Simulation summary

HSE06 run on Zr2RhPtCuSn2 in R3m finished: calculated minimum direct band gap = 0.92 eV
LDA run on BiSbSe3 in Pmn2_1, 2D sheet, 3 layers finished: hole conductivity effective mass (directional harmonic mean) = 0.545 m_e
r²SCAN run on half-Heusler MgPtSb finished: platinum 5d density of states at the Fermi energy per eV per platinum atom = 0.29, antimony 5s density of states at the Fermi energy per eV per antimony atom = 0.043, antimony 5p density of states at the Fermi energy per eV per antimony atom = 0.65
G0W0@HSE06 run on Na2Ta4O11 in R-3c, on the r2SCAN structure finished: calculated E_gap = 5.77 eV [measured: band gap 4.1 eV (powder, UV-vis diffuse reflectance)]
r²SCAN run on Mg3Pt2 in Immm finished: 44 component of the elastic stiffness tensor in Voigt notation = 22.1 GPa, 55 component of the elastic stiffness tensor in Voigt notation = 40.2 GPa, 66 component of the elastic stiffness tensor in Voigt notation = 37.4 GPa
r²SCAN run on BaRu2Si2 in Fddd, Ru-99 Mossbauer data finished: ruthenium isomer shift referenced to metallic ruthenium = -0.25 mm/s, electric quadrupole interaction parameter eQV_zz for ruthenium = 0.55 mm/s, Vzz at the Ru nucleus = 7.07 ×10²¹ V/m², EFG asymmetry (Ru) = 0.51
r2SCAN+rVV10 run on amorphous Hf50Si24Ba15Ti11 oxide (remark: a learned potential made the glass) finished: Cahill-Pohl lower limit to the thermal conductivity at 300 K = 0.81 W/mK, Cahill–Pohl κ_min(T → ∞) = 0.89 W/mK, longitudinal sound velocity vl = 4.50 km/s, transverse sound velocity = 2.37 km/s
r²SCAN run on LaNi5Ge2 in Immm finished: unscreened Drude plasma frequency ħω_p = 2.98 eV, lowest principal unscreened plasma frequency = 2.60 eV, energy of the lowest plasmon mode = 15.35 eV, −ε′/ε″ (633 nm) = 0.34, solar absorptance of an opaque sample = 39 %, visible transmittance T_vis at a film thickness of 10 nm = 30 %
r²SCAN run on pyrite-type zinc diselenide finished: vibrational free energy at 50 K = 24 meV/atom, vibrational free energy at 100 K = 19 meV/atom, vibrational free energy at 200 K = -5 meV/atom, vibrational free energy at 298 K = -40 meV/atom, vibrational free energy at 600 K = -192 meV/atom, vibrational free energy at 1000 K = -453 meV/atom
r2SCAN + spin-orbit coupling run on CaAs3 in P-1 (remark: The undoped crystal's own electrons and holes change the coefficient by 10 μV/K or more up to 10¹⁹ per cm³ at 300 K, up to 10²⁰ at 600 K and up to 10²⁰ at 900 K, and the second set's often at heavier doping and lower temperature too. Those values, of which some even have their sign reversed, hang on the overlap, and on giving electrons and holes the same relaxation time. r2SCAN can close a real gap) finished: intrinsic S at 300 K = 8 uV/K, intrinsic S at 600 K = -1 uV/K, intrinsic S at 900 K = -19 uV/K
r²SCAN run on BaAgAsO4 in P-42c, on the lattice of BaAgPO4 finished: optical absorption threshold at 10 per micron = 5.202 eV, optical reflectivity at a wavelength of 589 nm = 8.217 %, refractive index at 589 nm = 1.804, Im(ñ) at 589 nm = 0.000, refractive index at 193 nm = 2.088, Im(ñ) at 193 nm = 0.445
r²SCAN run on PdSc6S4 in Cmcm (remark: metallic, and in good metals electrons carry most of the heat) finished: ratio of bulk modulus to shear modulus = 1.81, vl = 6.50 km/s, shear wave velocity = 3.67 km/s, average sound speed v_avg = 4.08 km/s, T_Debye = 457 K, minimum lattice contribution to the thermal conductivity = 1.1 W/mK
r²SCAN run on Mg3Sn4 in R-3m finished: unscreened plasma frequency = 9.22 eV, √⟨v_F²⟩ = 14.8 ×10⁵ m/s, product of electrical resistivity ρ and carrier mean free path λ = 8.75 ×10⁻¹⁶ Ω m², lowest plasma frequency ωp = 9.11 eV, highest plasma frequency ωp in any direction = 9.28 eV, figure of merit ρλ along the optimal transport axis = 8.71 ×10⁻¹⁶ Ω m²
r²SCAN run on Y4Zr3O12 in P-1, (0 1 -1) slab, terminated by O over O, O, O and O, from the bulk band edges finished: surface ionization potential = 6.47 eV
r2SCAN+rVV10 run on Y6Sb2PTe3 in C2/m finished: E_form = -1.62 eV atom⁻¹
GGA-PBEsol run on Na3SbS2Se2 in Fmm2 (remark: doubtful) finished: static dielectric constant ε0 = 12.8
r²SCAN run on ordered TiPdAgIn0.5Al0.5 in P-4m2 finished: B0 = 135 GPa
r2SCAN+rVV10 run on C12H10Br2 in C2/c finished: electron DOS effective mass = 3.9 m_e, 300 K effective density of conduction-band states NC = 2e+20 cm⁻³, energy separation to the next conduction band = 0.00 eV, hole effective mass = 8.9 m_e, valence-band density-of-states effective mass = 14 m_e, valence-band effective DOS at 300 K = 1.3e+21 cm⁻³
HSE06 + spin-orbit coupling run on Cu2MgSn3S8 in R-3m, conduction electrons finished: Seebeck coefficient α for a doping density of 1e+18/cm³ at 300 K = -428 uV/K, Seebeck coefficient α for a doping density of 1e+19/cm³ at 300 K = -264 uV/K, Seebeck coefficient α for a doping density of 1e+20/cm³ at 300 K = -124 uV/K, Seebeck coefficient α for a doping density of 1e+21/cm³ at 300 K = -30 uV/K
r²SCAN run on Lu2PtSi in Amm2 finished: E_form = -1.11 eV atom⁻¹
r²SCAN run on Ni5Ir2Zn in Fmm2 finished: unscreened plasma frequency = 4.28 eV, √⟨v_F²⟩ = 2.71 ×10⁵ m/s, product of electrical resistivity ρ and carrier mean free path λ = 9.19 ×10⁻¹⁶ Ω m², lowest plasma frequency ωp = 3.73 eV, highest plasma frequency ωp in any direction = 4.92 eV, figure of merit ρλ along the optimal transport axis = 7.08 ×10⁻¹⁶ Ω m²
r2SCAN+rVV10 run on C16H28N10NiO10 in P-1 finished: electron DOS effective mass = 11 m_e, 300 K effective density of conduction-band states NC = 8.6e+20 cm⁻³, CB1–CB2 separation within the CBM spin channel = 0.02 eV, energy offset to the CBM of the other spin channel = 0.07 eV, valence-band density-of-states effective mass = 11 m_e, valence-band effective DOS at 300 K = 9.6e+20 cm⁻³
r2SCAN with HSE06 band edges run on YSi3N5 in P2_12_12_1, Si self-interstitial (Si_i), in the growth that favours it most finished: defect formation enthalpy with the Fermi energy at midgap = 3.95 eV
r²SCAN run on NbWMo in I4mm finished: Vzz at the Nb nucleus = 0.67 ×10²¹ V/m², EFG asymmetry (Nb) = 0.00, Nb quadrupolar coupling constant CQ (absolute value) = 5.16 MHz, highest ν_NQR(Nb) = 0.861 MHz, Vzz at the W nucleus = -1.07 ×10²¹ V/m², EFG asymmetry (W) = 0.00
LDA run on NaAlI4 (sodium tetraiodoaluminate) in I-4 finished: cell volume per atom = 40.1 Å³ per atom [measured: NaAlI4 (Pnma): volume 41.29 Å³/atom (diffraction)]
EAM (force field) run on TiWCu in P4/nmm finished: softest optical mode frequency at q = 0 (negative if unstable) = 99.78 cm^-1
r²SCAN run on BaAgAu2In in I-4m2 finished: density of states at the Fermi level with spin-orbit coupling = 0.35 per eV per atom
r²SCAN run on RaYbAgS3 in C2/m finished: mean energy of the filled sulfur 3p states measured from the Fermi level = -2.16 eV
r2SCAN+U ΔSCF, scaled to measurement run on CaAl2S4 (calcium thioaluminate) in Pnma finished: estimated lowest 4f→5d absorption energy of Ce³⁺ = 2.81 eV
r2SCAN+SOC run on ordered Mo0.375W0.625 in I-4m2 finished: D(E) averaged from about 0.2 eV below to about 0.2 eV above EF = 0.446 states/eV per atom
r2SCAN+rVV10 run on Eu11Zn6Sb12 in C2/m finished: Zn–Sb nearest-neighbor distance = 2.66 Å, Eu–Sb nearest-neighbor distance = 3.13 Å
r²SCAN run on MnSc2PuO8 in Cmmm finished: energy above the convex hull = 89 meV/atom, cohesive energy of the solid = 6.03 eV atom⁻¹, ρ_calc = 6.08 g/cm^3, formation energy per atom including spin-orbit coupling = -2.970 eV atom⁻¹